1. AgAl in No. 141: PET-OMAD-S (machine-learned potential) lowest optical phonon frequency at Γ (imaginary shown as negative) 109.2 cm^-1, directionally averaged linear coefficient of thermal expansion (CTE) at 300 K 24.50 ppm/°C, in-plane (⊥ c) coefficient of linear thermal expansion at 300 K 30.31 ppm/°C, α_c at 300 K 12.88 ppm/°C, average Grüneisen parameter at 300 K 2.991, isobaric heat capacity C_p at T = 300 K 50.28 J/(mol K)
2. CsCl-type rhodium aluminide (RhAl): PET-OMAD-S (machine-learned potential) directionally averaged linear coefficient of thermal expansion (CTE) at 300 K 9.497 ppm/°C, average Grüneisen parameter at 300 K 1.915, isobaric heat capacity C_p at T = 300 K 45.40 J/(mol K), absolute entropy at 298.15 K 51.02 J/(mol K)
3. TlYI4 in No. 2: PET-MAD, harmonic, at constant volume, on a structure that the potential relaxed and DFT didn't harmonic heat capacity at 298 K by a learned potential 147.6 J/(mol K)
4. rock-salt tantalum(IV) carbide (TaC) in No. 225, P = 4 GPa: PET-OMAD-S (machine-learned potential) directionally averaged linear coefficient of thermal expansion (CTE) at 300 K 6.183 ppm/°C, average Grüneisen parameter at 300 K 2.146, isobaric heat capacity C_p at T = 300 K 36.86 J/(mol K), absolute entropy at 298.15 K 46.36 J/(mol K); vs experimental value: TaC (Fm-3m) at ambient pressure: standard entropy = 10.1 cal/(mol K) (298 K); TaC (cubic, Fm-3m) at ambient pressure: linear thermal expansion coefficient = 6.7 10⁻⁶/K, heat capacity = 36.6 J/(mol K)
5. MnP-type PtGe in Pnma: PBEsol lowest optical phonon frequency at Γ (imaginary shown as negative) 48.17 cm^-1, directionally averaged linear coefficient of thermal expansion (CTE) at 300 K 10.44 ppm/°C, average Grüneisen parameter at 300 K 2.133, isobaric heat capacity C_p at T = 300 K 49.04 J/(mol K), absolute entropy at 298.15 K 76.16 J/(mol K)
6. K2NbClF6 in No. 42: PET-MAD, harmonic (on a structure that the potential relaxed and DFT didn't) upper edge divided by lower edge of the lowest-frequency gap in the phonon spectrum computed with a machine-learning force field (1 without a gap) 1.08, zero-point vibrational energy (ZPVE) from a machine-learning interatomic potential 46.7 meV atom⁻¹, vibrational entropy at 298 K by a learned potential 296 J/(mol K), harmonic heat capacity at 298 K by a learned potential 213 J/(mol K)
7. PaAg2 in No. 166, element: Pa: PBEsol, harmonic PBEsol first phonon gap edge ratio (upper/lower, 1 if gapless) 1, E_ZPE from PBEsol phonons 18.3 meV atom⁻¹, vibrational entropy at 298 K (PBEsol) 136.2 J/(mol K), constant-volume heat capacity at 298 K (PBEsol, harmonic approximation) 73.2 J/(mol K), mean vibration frequency ⟨ω⟩ of protactinium atoms with the PBEsol functional 96 cm^-1, PBEsol rms displacement of Pa along one axis at 298 K 0.079 Å
8. K2LiCuTe2 in No. 115, element: Cu: r²SCAN+rVV10, harmonic first phonon band gap edge ratio from r2SCAN (upper/lower, 1 when there is no gap) 2.01, phonon zero-point energy computed with the r2SCAN functional 24.9 meV atom⁻¹, vibrational entropy S_vib at 298 K (r2SCAN) 244.8 J/(mol K), r2SCAN Cu-projected mean phonon frequency ⟨ω⟩ 77 cm^-1, average Cu force constant (r2SCAN+vdW) 25 N/m, r2SCAN rms vibrational amplitude of Cu per Cartesian direction at 0 K 0.0617 Å
9. Ba3TaCuAs4 in No. 11, temperature: 300: self-consistent phonons (a learned potential corrected by r²SCAN, on DFT's structure as the potential relaxed it when warm) vibrational entropy at 300 K by SCPH in a potential corrected to r2SCAN 387.0 J/(mol K), dynamical stabilization temperature (SCPH, r2SCAN-corrected potential) 0.0 K, anharmonicity measure σ^A at 300 K without zero-point motion (SCPH, r2SCAN-corrected potential) 0.21
10. CaGaSnH in No. 156: PBEsol lowest optical phonon frequency at Γ (imaginary shown as negative) 132.6 cm^-1, directionally averaged linear coefficient of thermal expansion (CTE) at 300 K 17.16 ppm/°C, in-plane (⊥ c) coefficient of linear thermal expansion at 300 K 14.75 ppm/°C, α_c at 300 K 21.97 ppm/°C, average Grüneisen parameter at 300 K 1.304, isobaric heat capacity C_p at T = 300 K 82.52 J/(mol K)
11. α-elemental tantalum (Ta): PBEsol directionally averaged linear coefficient of thermal expansion (CTE) at 300 K 6.745 ppm/°C, average Grüneisen parameter at 300 K 1.809, isobaric heat capacity C_p at T = 300 K 25.43 J/(mol K), absolute entropy at 298.15 K 41.17 J/(mol K); vs experimental value: linear thermal expansion coefficient = 6.3 10⁻⁶/K (bcc, 298 K), Grüneisen parameter = 1.75 (from cV/beta extrapolated to 0 K), heat capacity = 25 J/(mol K) (273 to 373 K), standard entropy = 41.5 J/(mol K) (298.15 K, evaluated compilation)
12. LuScRh2 in No. 225: r²SCAN, harmonic first phonon band gap edge ratio from r2SCAN (upper/lower, 1 when there is no gap) 1.26, phonon zero-point energy computed with the r2SCAN functional 27.3 meV atom⁻¹, vibrational entropy S_vib at 298 K (r2SCAN) 143.2 J/(mol K)